Calculations on Sr2AgO2F2 (I4/mmm) with DFT (r2SCAN) yield a nearest neighbours (Ag–O) of 2.09 Å and a nearest neighbours (Sr–F) of 2.52 Å.
Calculations on strontium tin sulfide (SrSnS3) (Pm-3m) with MACE-MPA-0 (machine-learned potential) yield a volume of 25.2 Å³/atom.
Calculations on manganese zinc antimonide (MnZnSb) (P2_1/m) with DFT (r2SCAN) yield a quadrupole coupling size (Zn) of 7.39 MHz, a highest NQR line (Zn) of 2.12 MHz, a field gradient Vzz (Sb) of -9.51 ×10²¹ V/m², a field gradient's asymmetry (Sb) of 0.83, a quadrupole coupling size (Sb) of 125 MHz and a highest NQR line (Sb) of 34.0 MHz.
Calculations on Nb (Im-3m) with hybrid DFT (HSE06) yield a density of states within about 0.4 eV of the Fermi level of 1.212 states/eV per atom.
With r²SCAN with HSE06 band edges, we obtain for a substitutional Ta impurity at the Mo site (TaMo) in tungsten molybdenum oxide (WMoO6) (Amm2) (optimal growth conditions for forming the defect) a formation energy with Fermi level at valence band top (charge -1) of 2.89 eV.
With r²SCAN+U, we obtain for LiWO3 (Cc) a volume of 10.3 Å³/atom.
With GFN1-xTB (tight binding), we obtain for platinum niobium sulfide (PtNb2S6) (C2/m) (at 3 gigapascals) a volume of 15.2 Å³/atom.
With HSE06+D3(BJ), we obtain for a sheet of Pd2GeO6 (C2/m) (1 layer) (remark: doubtful: it includes the strain energy of another functional's geometry) an energy of formation of -0.58 eV/atom.
With r²SCAN+rVV10, we obtain for barium gold bismuth arsenide (Ba2Au2BiAs) (P-6m2) a permittivity at 633 nm (ε1) of 11 and a permittivity at 633 nm (ε2) of 18.
With DFT (r2SCAN), we obtain for CuGaGeS4 (I-4) an isochoric specific heat at 298 K of 0.465 J/(g K).
Experiment gives SiS2 (Ibam) a formation enthalpy of -250 kJ/mol (298 K, thermochemical tables). Calculations on tetragonal silicon disulfide with DFT (r2SCAN) yield an energy of formation of -0.76 eV/atom.
Calculations on copper magnesium indium sulfide (CuMg2InS4) (I-42m) with HSEsol, of the electrons alone, at long wavelengths yield a birefringence of 0.062 and a refractive index of 2.237.
With r²SCAN+rVV10, we obtain for C16H15N (P21) a mean electron mass of 2.30 m_e.
Calculations on a substitutional F impurity at the O site (FO) in zircon (ZrSiO4) with hybrid DFT (HSE06) (remark: the host may rearrange around F_O(-1)) yield a metastable transition level above valence band (0/-1) of 5.05 eV and a metastable transition level below conduction band (0/-1) of 1.40 eV.
Calculations on AgCuCdSiTe4 (I-4) with r²SCAN+rVV10 yield a shear modulus of 19 GPa and a Young's modulus of 50 GPa.
Calculations on the Sc-Zr-Ru compound ScZr4Ru (C2/m) with DFT (r2SCAN) yield a states at the Fermi level per eV per atom of its element (Sc 3d) of 0.64, a states at the Fermi level per eV per atom of its element (Zr 4d) of 0.77 and a states at the Fermi level per eV per atom of its element (Ru 4d) of 0.26.
With hybrid DFT (HSE06), we obtain for Sn3GeTe4 (R3m) a calculated least direct gap of 0.33 eV.
Calculations on NiAu2Zn (P4/mmm) with DFT-PBEsol yield a resistivity times mean free path, ρλ (mean over directions) of 17.43 10⁻¹⁶ Ω m², a resistivity times mean free path, ρλ (in the basal plane) of 14.41 10⁻¹⁶ Ω m², a resistivity times mean free path, ρλ (along c) of 30.06 10⁻¹⁶ Ω m², a Poisson's ratio (Hill average) of 0.361, a longitudinal speed of sound in a polycrystal of 4.027 km/s and a transverse speed of sound in a polycrystal of 1.877 km/s.
Calculations on Al2SiO4F2 (Pnma) with DFT (r2SCAN) yield a lattice thermal conductivity in its best direction at 300 K by the Boltzmann equation in r2SCAN of 26.52 W/(m K).
With rVV10, we obtain for Ta2MoS5Se (Cm) a bulk modulus of 53 GPa.
With hybrid DFT (HSE06), we obtain for K at an interstitial site (K_i) in Si0.4N0.4O0.2 glass (mean across sites) (remark: this method failed its lab check in oxides; a learned potential made the glass; the carrier often lies away from the defect) a transition level above valence band (+1/0) of 3.59 eV and a transition level below conduction band (+1/0) of 1.09 eV.
Calculations on yttrium aluminum nitride (Y3AlN2) (P6_3/mmc) with DFT (r2SCAN) yield a resistivity times mean free path along worst axis of 133 ×10⁻¹⁶ Ω m².
With r²SCAN+U, we obtain for strontium titanium molybdenum oxide (Sr4TiMo3O12) (P2/m) an electrons per atom (filled shells, Ti 3d) of 2.0, a band centre from the valence band top (filled shells, Ti 3d) of -4.54 eV, an electrons per atom (filled shells, Mo 4d) of 3.8, a band centre from the valence band top (filled shells, Mo 4d) of -4.13 eV, an electrons per atom (filled shells, O 2p) of 5.1 and a band centre from the valence band top (filled shells, O 2p) of -3.94 eV.
With r²SCAN+U, we obtain for barium zinc chromium fluoride (BaZnCrF7) (P2_1/c) a gap slope with pressure of 9.5 meV/GPa, a calculated gap slope with log volume of -0.63 eV, a calculated least direct gap slope with log volume of -0.62 eV, a log moment slope with log volume of 0.02 and a hydrostatic bulk modulus of 66.2 GPa.
With hybrid DFT (HSE06), we obtain for Al2SeO6 (Pnnm) an electronic permittivity of 3.32, a refractive index of 1.82, a birefringence of 0.121, a reflectance below the gap of 0.085 and an electronic polarisability of 8.82 Å³ per formula unit.
With DFT (LDA), we obtain for SrSbO2Cl (Cmcm) a lowest optical phonon at the zone centre (negative if imaginary) of 110.3 cm⁻¹.
Calculations on strontium gallium hydride (SrGaH5) (Pnma) with r²SCAN shifted to the HSE06 gap yield an onset of direct absorption at 1 per μm of 4.81 eV, a calculated onset above band gap of 0.21 eV, an onset of direct absorption at 10 per μm of 5.10 eV, a direct absorption at 589 nm of 0.00 per μm and an efficiency of an ideal solar cell 0.5 μm thick by direct absorption of 0.0 %.
With AMSET without the carriers' screening of phonons (r²SCAN's bands fitted to HSE06's, with spin-orbit coupling), we obtain for chalcopyrite lithium gallium telluride (I-42d) a mobility of holes at 600 K by AMSET of 22 cm²/(V s), a peak power factor with holes at 600 K by AMSET of 11.0 μW/(cm K²), a Seebeck coefficient with 10¹⁹ holes per cm³ at 600 K by AMSET of 357 μV/K, a peak figure of merit with holes at 600 K for an assumed lattice of 0.41, a mobility of holes at 600 K by AMSET along the second-best axis of 20 cm²/(V s) and a rate at which polar phonons scatter holes in the pure crystal at 600 K of 119.2 per ps.
Calculations on the Ti-V-W compound TiV4W (F-43m) (biaxially strained by +2% in the (001) plane) with DFT (r2SCAN) yield a volume of 14.5 Å³/atom.
With r²SCAN+rVV10 with HSE06 band edges, we obtain for the rhombohedral MgPSe3(0001)/hexagonal Sc2O2S(0001) heterointerface a valence offset (film less substrate) of -1.07 eV and a conduction offset (film less substrate) of -1.31 eV.
Calculations on lanthanum palladium nitride (La2PdN) (Cmcm) with DFT (r2SCAN) yield a mean Bader charge (La) of 1.50 e, a mean Bader charge (Pd) of -1.18 e and a mean Bader charge (N) of -1.82 e.
With r²SCAN+rVV10, we obtain for Te3Se (P4/mmm) a field gradient Vzz (Se) of -0.68 ×10²¹ V/m² and a field gradient's asymmetry (Se) of 0.00.